Calculated properties

Task: estimate the r²SCAN+rVV10 result for K2NaInAs2 (space group Ibam).
Answer: bulk modulus 25 GPa

Task: estimate the PBEsol result for triclinic AsS5Sc4Y2 (space group #1).
Answer: bulk modulus 102 GPa

Task: estimate the r²SCAN+rVV10 result for orthorhombic AsTeY (space group #62).
Answer: bulk modulus 72 GPa

Task: estimate the r²SCAN+rVV10 result for tetragonal AgBHg2S4 (space group #82).
Answer: bulk modulus 76 GPa

Task: estimate the r2SCAN result for BaCoIrGe2 (space group I-4m2).
Answer: bulk modulus 69 GPa

Q: What does PBEsol give for HfSc2Cu3Al6 (space group C2/m)?
A: The bulk modulus is 107 GPa.

Task: estimate the SevenNet-l3i5+D3(BJ) (machine-learned potential) result for rhombohedral Al3RhS6 (space group #148).
Answer: bulk modulus 88 GPa

Q: What does r2SCAN give for orthorhombic Ni2Sc7Te2 (space group #44)?
A: The bulk modulus is 78 GPa.

Task: estimate the r²SCAN+U result for rhombohedral CaMnO3 (calcium manganite) (space group #148).
Answer: bulk modulus 150 GPa
Experimentally, CaMnO3 (orthorhombic perovskite, Pnma) has a bulk modulus of 173.4 GPa (powder, synchrotron XRD in diamond anvil cell).

Task: estimate the r2SCAN result for tetragonal In3NbTi4 (space group #139).
Answer: bulk modulus 117 GPa

Task: estimate the r2SCAN result for monoclinic As3O9Y (space group #9).
Answer: bulk modulus 30 GPa

Q: What does r²SCAN+rVV10 give for monoclinic I5SbSr4 (space group #12)?
A: The bulk modulus is 18 GPa.

Task: estimate the HSE06 result for tetragonal AsBa8Ge2P (space group #139).
Answer: bulk modulus 26 GPa

Q: What does r²SCAN+rVV10 give for tetragonal AuNdSb2 (space group #129)?
A: The bulk modulus is 79 GPa.

Task: estimate the r2SCAN result for TiMnFe4 (space group F-43m).
Answer: bulk modulus 155 GPa

Q: What does r2SCAN give for orthorhombic CaLaZn4 (space group #71)?
A: The bulk modulus is 53 GPa.